{"formula": "hexagonal Nb2TaB6", "sg": "No. 191", "xc": "DFT-r2SCAN", "hull distance [meV per atom]": 23, "E_coh [eV atom⁻¹]": 7.17, "density of states at the Fermi energy [per eV per atom]": 0.35, "γ_bare [mJ/(mol K²)]": 7.47, "calculated density [g/cm3]": 8.66, "spin-orbit-corrected formation energy per atom [eV atom⁻¹]": -0.730}
{"formula": "hexagonal Ga3RhRu2Sc3", "sg": "No. 189", "xc": "DFT-r2SCAN", "hull distance [meV per atom]": 68, "E_coh [eV atom⁻¹]": 4.99, "density of states at the Fermi energy [per eV per atom]": 0.60, "γ_bare [mJ/(mol K²)]": 12.69, "calculated density [g/cm3]": 7.25}
{"formula": "LiCoAsO4", "sg": "Pnma", "xc": "r2SCAN+U", "phonon entropy Sph(50 K) [J/(mol K)]": 6.3, "phonon entropy Sph(100 K) [J/(mol K)]": 29.4, "phonon entropy Sph(200 K) [J/(mol K)]": 84.0, "phonon entropy Sph(298 K) [J/(mol K)]": 130.9, "phonon entropy Sph(600 K) [J/(mol K)]": 233.8, "phonon entropy Sph(1000 K) [J/(mol K)]": 317.8}
{"formula": "tetragonal In2SbBi", "sg": "No. 115", "xc": "DFT-r2SCAN", "minimum optical phonon frequency ω_min at the Γ point (imaginary modes negative) [1/cm]": 32.35, "average linear thermal expansion coefficient at room temperature [ppm/°C]": 5.671, "heat-capacity-weighted average of the mode Grüneisen parameters at room temperature": 0.616, "heat capacity at room temperature under constant pressure [J/(mol K)]": 97.52, "entropy at 298.15 K [J/(mol K)]": 187.84}
{"formula": "cubic IrTaGe", "sg": "No. 216", "xc": "PET-OMAD-S (machine-learned potential)", "minimum optical phonon frequency ω_min at the Γ point (imaginary modes negative) [1/cm]": 176.2, "average linear thermal expansion coefficient at room temperature [ppm/°C]": 4.252, "heat-capacity-weighted average of the mode Grüneisen parameters at room temperature": 1.232, "heat capacity at room temperature under constant pressure [J/(mol K)]": 71.43, "entropy at 298.15 K [J/(mol K)]": 103.59}
{"formula": "orthorhombic Ga2Ag2Mg3", "sg": "No. 71", "xc": "DFT-r2SCAN", "hull distance [meV per atom]": 42, "E_coh [eV atom⁻¹]": 2.51, "density of states at the Fermi energy [per eV per atom]": 0.28, "γ_bare [mJ/(mol K²)]": 4.62, "calculated density [g/cm3]": 5.53}
{"formula": "orthorhombic Ce2SiO4Te", "sg": "No. 57", "xc": "r2SCAN+U", "heat capacity Cv at 50 K [J/(mol K)]": 40.8, "heat capacity Cv at 100 K [J/(mol K)]": 84.0, "heat capacity Cv at 200 K [J/(mol K)]": 130.4, "heat capacity Cv at 298 K [J/(mol K)]": 155.2, "heat capacity Cv at 600 K [J/(mol K)]": 184.0, "heat capacity Cv at 1000 K [J/(mol K)]": 193.6}
{"formula": "BaSiF6", "sg": "R-3m", "experiment": "standard entropy = 163 J/(mol K) (295 K, standard-value table reproduced from Lange's Handbook)", "xc": "DFT-PBEsol", "average linear thermal expansion coefficient at room temperature [ppm/°C]": 19.33, "CTE perpendicular to c at room temperature [ppm/°C]": 15.70, "linear expansion coefficient α∥c at room temperature [ppm/°C]": 26.61, "heat-capacity-weighted average of the mode Grüneisen parameters at room temperature": 1.412, "heat capacity at room temperature under constant pressure [J/(mol K)]": 159.76, "entropy at 298.15 K [J/(mol K)]": 182.96}
{"formula": "monoclinic Ga9Pd3La2", "sg": "No. 15", "xc": "DFT-r2SCAN", "hull distance [meV per atom]": 52, "E_coh [eV atom⁻¹]": 3.92, "density of states at the Fermi energy [per eV per atom]": 0.36, "γ_bare [mJ/(mol K²)]": 11.9, "calculated density [g/cm3]": 8.01}
{"formula": "orthorhombic Ru2CrY2", "sg": "No. 71", "xc": "PBEsol+DMFT", "Sommerfeld parameter γ [mJ/(mol K²)]": 21.265}
{"formula": "behoite (BeO2H2)", "experiment": "standard entropy = 45.5 J/(mol K) (298 K)", "xc": "DFT-r2SCAN", "phonon entropy Sph(50 K) [J/(mol K)]": 1.0, "phonon entropy Sph(100 K) [J/(mol K)]": 6.5, "phonon entropy Sph(200 K) [J/(mol K)]": 23.5, "phonon entropy Sph(298 K) [J/(mol K)]": 42.0, "phonon entropy Sph(600 K) [J/(mol K)]": 93.0, "phonon entropy Sph(1000 K) [J/(mol K)]": 141.5}
{"formula": "Y2RuNiZn", "sg": "Imm2", "xc": "PBEsol+DMFT", "Sommerfeld parameter γ [mJ/(mol K²)]": 9.150}